DFT results

Compound  Symmetry  System  Theory  Remark  Result  experiment
BrCN  No. 129  at 1.5 GPa  HSE06+BSE  -  electron–hole binding energy of the lowest direct excitonic state 2.310 eV; lowest bright exciton energy 4.585 eV; BSE refractive index at 589 nm 1.849  -
Ba5Sr2Zn  No. 55  -  r²SCAN  -  magnetic moment per atom 0.11 μB/atom  -
B10CoTh2  No. 55  -  r²SCAN  -  volume per atom 10.1 A^3/atom  volume = 10.16 Å³/atom (diffraction)
Cr2InS4  No. 227  -  r²SCAN  -  electronic DOS at the Fermi energy 0.31 per eV per atom  -
L21 GaMnRu2  -  -  r²SCAN  not the ground state  density 10.25 g/cc; avg. NN distance r_NN 2.581 Å; a 5.961 Å; mean bond length between the Ru site and its 8 nearest neighbours 2.581 Å  a = 5.992 Å (L21, 298 K)
BiFe2I8  No. 8  -  r2SCAN+U+rVV10  -  mean net atomic charge of Bi from Bader analysis 1.18 e; mean net atomic charge of Fe from Bader analysis 1.07 e; mean net atomic charge of I from Bader analysis -0.42 e  -
BiSb7Te12  No. 12  -  r2SCAN+rVV10  -  Te a-axis RMS displacement at 298 K 0.117 Å; root mean square displacement (RMSD) of Te along the crystallographic b axis at 298 K 0.115 Å; r.m.s. amplitude of thermal vibration of Te along the c-axis at T = 298 K 0.122 Å  -
BeCrS7Y3  No. 173  -  r²SCAN  -  V_zz(Y) -4.20 ×10²¹ V/m²; Y quadrupolar asymmetry parameter η_Q 0.59; V_zz(Be) 0.105 ×10²¹ V/m²; Be quadrupolar asymmetry parameter η_Q 0.00; magnitude of e²qQ/h at the Be site 0.134 MHz; highest ν_NQR(Be) 0.067 MHz  -
C18H8F16I2N4  No. 2  -  r2SCAN+rVV10  -  distance to the convex hull 315 meV atom⁻¹; E_coh 4.72 eV atom⁻¹; density 2.47 g/cc; formation energy per atom including spin-orbit coupling -0.683 eV atom⁻¹  -
N4ScZr3  No. 221  -  r²SCAN  -  modulus of rigidity 170 GPa; modulus of elasticity 418 GPa  -
FeMoO6Pb2  No. 123  -  HSE  doubtful  computed band-gap energy 0.00 eV  -
rubidium calcium chloride  No. 140  -  r2SCAN+rVV10  -  formation energy from the elements -2.64 eV atom⁻¹  -
CsI6Tc  No. 166  -  DFT-LDA  -  formation energy from the elements -0.87 eV atom⁻¹  -
Ba3Cd3Pd  No. 44  -  GGA-PBEsol  -  K_0 26 GPa  -
Mg3HgSe2Te2  R3m  -  PET-OMat-S+D3(BJ) (machine-learned potential)  without LO-TO splitting  highest Γ-point phonon frequency 307 cm⁻¹  -
Zn2Ni11O13  Immm  -  r2SCAN+U  -  modulus of rigidity 102 GPa; modulus of elasticity 263 GPa; Poisson coefficient 0.29; density 6.81 g/cc; bulk modulus of elasticity 209 GPa; Ranganathan–Ostoja-Starzewski anisotropy index 0.08  -
magnesium molybdate  No. 63  -  r²SCAN  -  frequency of the highest phonon mode 1010 cm⁻¹; zone-center wavenumber ν_LO of the highest longitudinal mode 1010 cm⁻¹; average phonon frequency 405 cm⁻¹; Θ_D from the first moment of the phonon DOS 777 K; maximum phonon gap width Δω_max 266 cm⁻¹; vibrational energy at 0 K 75.3 meV atom⁻¹  -
silicon diselenide  No. 205  -  SCAN  doubtful: it includes the strain energy of another functional's geometry  relative total energy (I-42d phase taken as zero) 511.8 meV atom⁻¹  -
Ba2Zr7O16  R-3  -  r²SCAN  -  (s11 + s12) at T = 0 K 3.12 1/TPa; elastic compliance constant s13 at T = 0 K -1.14 1/TPa; elastic compliance constant s33 at T = 0 K 3.81 1/TPa  -
Sn3SeS2  Immm  -  r2SCAN+rVV10  -  minimum tin–sulfur bond distance d_min 2.88 Å; minimum tin–selenium bond distance d_min 2.93 Å  -
amorphous GeAsTeSe (atomic ratio Ge:As:Te:Se = 29:21:42:8)  -  -  r2SCAN+rVV10  a learned potential made the glass  electronic dielectric constant 14.1; ε_s 20.9  -
YZr2Cu  Immm  -  r²SCAN  -  interband ε_2 at 0.5 eV 42; interband ε_2 at 0.75 eV 36; interband ε_2 at 1 eV 31; interband ε_2 at 1.25 eV 33; interband ε_2 at 1.5 eV 30; interband ε_2 at 2 eV 19  -
AuZn2Zr  No. 216  -  r²SCAN  -  Fermi-level density of states g(E_F) in the presence of SOC 0.32 per eV per atom  -
strontium cobalt vanadate  No. 110  at 600 kelvin  r2SCAN+U  -  phononic part of the thermal conductivity 1.3 W/mK; κ_L (isotopically pure) 1.3 W/mK; polycrystalline lattice thermal conductivity (100 nm grain size) 1.2 W/mK; lattice thermal diffusivity (D_lat) 0.41 mm²/s; isochoric heat capacity Cv 3.11 MJ/(m³ K); heat-capacity-weighted anharmonic linewidth-to-frequency ratio in percent 6.8  -
MgPt2Au  P4/mmm  -  r²SCAN  -  mean net atomic charge of Mg from Bader analysis 1.66 e; mean net atomic charge of Pt from Bader analysis -0.61 e; mean net atomic charge of Au from Bader analysis -0.43 e  -
Ba4F4Ga2MnS6  No. 64  at 300 kelvin  r²SCAN  -  median phonon mean free path for heat conduction 34 nm; median speed of heat-carrying phonons 2.2 km/s; median lifetime of heat-carrying phonons 13 ps  -
NS3Y3  No. 62  at 600 kelvin  r²SCAN  -  median group velocity of heat-carrying phonons along the direction of highest thermal conductivity 1.9 km/s; median lifetime of phonons carrying heat along the best-conducting direction 2.3 ps  -
AgPt5Sc6  No. 71  -  r²SCAN  -  volume per atom 18.0 A^3/atom  -
RbScTe2  R-3m  +1% uniaxial strain along [1-100]  PET-OMat-S (machine-learned potential)  -  E_strained − E_unstrained 0.436 meV atom⁻¹; uniaxial stress (tension positive) 0.408 GPa  -
Al2Mg3O12Si3  No. 230  cerium on the magnesium site, growth conditions giving the lowest defect formation energy  r2SCAN with HSE06 band edges  -  defect formation energy of the +2 charge state for E_F at the valence band edge -6.06 eV; defect formation energy of the +1 charge state for E_F at the valence band edge -2.94 eV; defect formation energy of the 0 charge state for E_F at the valence band edge 3.70 eV; defect formation energy of the -1 charge state for E_F at the valence band edge 10.05 eV; defect formation energy of the -2 charge state for E_F at the valence band edge 17.57 eV  -
In3Na3O8Rh  No. 166  -  r²SCAN  -  mean net atomic charge of Na from Bader analysis 0.87 e; mean net atomic charge of In from Bader analysis 1.89 e; mean net atomic charge of Rh from Bader analysis 1.58 e; mean net atomic charge of O from Bader analysis -1.23 e  -
CsC8  P6/mmm  -  r²SCAN  -  real part of the dielectric constant at a wavelength of 633 nm -0.85; dielectric loss factor ε″ at 633 nm wavelength 0.57  -